With r2SCAN, we obtain for Tl2NaSbO6 [R3, no. 146] an energy offset between the first and second valence bands of 0.00 eV.
With r²SCAN+rVV10, we obtain for a film of rhombohedral PdCoO2 (0001) on hexagonal BeO (11-20) (remark: this method failed a lab check: work of separation) a work of separation W_sep of 1.68 J/m².
Calculations on Ti2ZrSi [Cmcm, no. 63] with r2SCAN yield a L* of 76, a colour parameter a* of 0.00, a CIELAB b* of 2 and a C* of 2.
With HSE06, we obtain for a sheet of ScSe2 an a-axis lattice constant of 3.873 Å, a lattice constant b of 7.108 Å and a thickness d from the bottommost to the topmost atom of 3.252 Å.
Calculations on GaInO3 [R3c, no. 161] (-0.75% biaxial strain in the (0001) plane) with r2SCAN yield a softest optical mode frequency at q = 0 (negative if unstable) of 140.7 cm⁻¹, a κl,avg (300 K) of 11.88 W/m·K, an in-plane (⊥ c) lattice thermal conductivity at 300 K of 11.66 W/m·K, a κL,c(300 K) of 12.30 W/m·K and an isotopically pure lattice thermal conductivity κ_pure at 300 K, averaged over x, y and z of 11.91 W/m·K.
With r²SCAN+rVV10, we obtain for NaCsS [P4/nmm, no. 129] a √⟨u²⟩ per Cartesian component for Cs at 0 K of 0.049 Å, a √⟨u²⟩ per Cartesian component for Na at 0 K of 0.069 Å and a √⟨u²⟩ per Cartesian component for S at 0 K of 0.060 Å.
With r²SCAN+rVV10, we obtain for CeSrTl2S4 [P2/m, no. 10] a hole effective mass at 2° from the normal to the ab plane of 0.41 m0, a b-axis hole effective mass of 0.76 m0 and a hole eff. mass (2° from a) of 1.6 m0.
Calculations on MnMoSb2 [P2_1/m, no. 11] with r2SCAN yield a formation enthalpy of -0.03 eV/atom.
Calculations on Sr3Sb2 [Pnma, no. 62] with r²SCAN+rVV10 yield a hull distance of 0.0 meV per atom, a cohesive energy of 3.54 eV/atom, a density of 4.49 g/cc and a SOC-corrected formation energy of -1.258 eV/atom.
With HSE06+SOC, we obtain for hole carriers in Sn2InBr5 [I4/mcm, no. 140] a thermoelectric power (TEP) at 600 K with doping of 1e+18 per cubic centimetre of 712 uV/K, a thermoelectric power (TEP) at 600 K with doping of 1e+19 per cubic centimetre of 514 uV/K, a thermoelectric power (TEP) at 600 K with doping of 1e+20 per cubic centimetre of 315 uV/K and a thermoelectric power (TEP) at 600 K with doping of 1e+21 per cubic centimetre of 118 uV/K.
Calculations on Sn7Pd5 [I4mm, no. 107] with SevenNet-l3i5 (machine-learned potential) yield a formation enthalpy of -0.44 eV/atom.
Calculations on Pt14PdRh [Amm2, no. 38] with r2SCAN yield a Rh magnetic moment of 1.18 μB and a Pd magnetic moment of 0.43 μB.
Calculations on the MgSrBa2 (110) surface [P4mm, no. 99] (12.0 Å film) with LDA (remark: doubtful) yield an electronic DOS in a window of about ±0.2 eV centered on the Fermi energy of 0.999 states/eV per atom.
With SOGGA, we obtain for Cd7S4Se3 [Imm2, no. 44] a volume per atom of 25.9 Å³/atom.
With SCAN, we obtain for Ba4Cu3Ge20 [Pm-3n] an a-axis lattice constant of 10.641 Å. When it is measured, a = 10.676 Å (diffraction).
Calculations on Y2ZnMnO6 [P21/c] with r²SCAN+U yield a ratio of bulk to shear moduli (K/G) of 2.27, a P-wave velocity VP of 7.10 km/s, a shear wave velocity of 3.74 km/s, a mean sound speed of 4.18 km/s, a Debye temperature θD of 560 K and an amorphous limit of the lattice thermal conductivity of 1.6 W/m·K.
With r2SCAN, we obtain for Pt8Fe [I4/mmm, no. 139] an elastic stiffness C11 of 389 GPa, an elastic stiffness C12 of 171 GPa, an elastic stiffness C13 of 223 GPa, an elastic stiffness C33 of 340 GPa, an elastic stiffness C44 of 112 GPa and an elastic stiffness C66 of 63.1 GPa.
Calculations on HgZnS2 [Pna21] (+2% biaxial strain in the (001) plane, other dimensions held) with optB88-vdW yield an energy relative to the unstrained structure of 8.070 meV per atom and a ⟨σ∥⟩ (tension positive) of 2.595 GPa.
With r²SCAN+rVV10, we obtain for C5H5CoN5O3 [P-1, no. 2] a N 2p PDOS per atom integrated over occupied states of 3.2, a band center ε_2p − E_VBM of occupied N states of -5.48 eV, a H 1s PDOS per atom integrated over occupied states of 0.5 and a band center ε_1s − E_VBM of occupied H states of -7.57 eV.
With r2SCAN, we obtain for IrMnSrAs2 [I-4m2, no. 119] an electric field gradient Vzz at Sr of -1.68 ×10²¹ V/m², a (Vxx − Vyy)/Vzz at the Sr site of 0.27, an abs(CQ) for Sr of 12.4 MHz, a max. NQR freq. (Sr) of 2.05 MHz, an electric field gradient Vzz at Mn of 1.96 ×10²¹ V/m² and a (Vxx − Vyy)/Vzz at the Mn site of 0.39.
With r²SCAN+rVV10, we obtain for PtSeBr2 [P-1, no. 2] a hole DOS mass mdh of 3.3 m0, a 300 K effective density of valence-band states NV of 1.5e+20 cm⁻³ and an energy offset between the first and second valence bands of 0.01 eV.
Calculations on CsRbAgAs [P21/m] with r²SCAN+rVV10 shifted to the HSE06 gap yield a computed E_onset − Eg of 0.21 eV, an energy at which direct absorption first reaches 10 per micrometre of 2.43 eV, an α_direct at λ = 589 nm of 1.4 per μm and a limiting efficiency of a 0.5-micrometre-thick solar cell based on the direct absorption spectrum of 22.1 %.
Calculations on the Zn2HgS3 (132) surface [Fdd2, no. 43] (outermost layer Zn2HgS3, subsurface Zn2HgS3, from the bulk band edges) with r2SCAN yield a valence band maximum below the vacuum level of 6.14 eV.
With r2SCAN, we obtain for Sn2Au2Ni3 [R-3m, no. 166] an elastic stiffness C11 of 214 GPa, an elastic stiffness C12 of 145 GPa, an elastic stiffness C13 of 93.5 GPa, an elastic stiffness C33 of 203 GPa, an elastic stiffness C44 of 28.2 GPa and an elastic stiffness C14 of -2.4 GPa.
Calculations on CuSbTeO6 [P-31c] with r²SCAN+U yield an abs(CQ) for Sb of 91.2 MHz, a max. NQR freq. (Sb) of 27.4 MHz, an electric field gradient Vzz at Te of 5.50 ×10²¹ V/m², a (Vxx − Vyy)/Vzz at the Te site of 0.00, an electric field gradient Vzz at O of -11.8 ×10²¹ V/m² and a (Vxx − Vyy)/Vzz at the O site of 0.75.
With HSE06, we obtain for ordered Cd0.25Mg0.75Se0.25Te0.75 [P3m1, no. 156] a computed minimum direct band gap of 2.187 eV.
Calculations on TaKN2 [I-42d, no. 122] with r2SCAN yield an energy offset between the first and second valence bands of 0.00 eV.
With r²SCAN+rVV10, we obtain for MgLaSb2 [P4/nmm, no. 129] a formation enthalpy of -0.92 eV/atom.
Calculations on PmRb3Sb2Te6 [C2/m, no. 12] with r²SCAN+rVV10 yield a volume per atom of 37.5 Å³/atom.
With r2SCAN, we obtain for the 155Gd Mössbauer parameters of Gd2OSe2 [Pnma, no. 62] a ⟨δ⟩ relative to the SmPd3 source of 0.53 mm/s.
Calculations on MnMoO3(SeO3)·H2O [P-1] with r²SCAN+U (remark: without LO-TO splitting) yield a highest Γ-point phonon frequency of 3485 cm⁻¹.
With r2SCAN, we obtain for the (110) surface of antiperovskite Mn3CuN [Pm-3m] (ending in half a plane of Mn over MnCuN) a WF of 3.55 eV.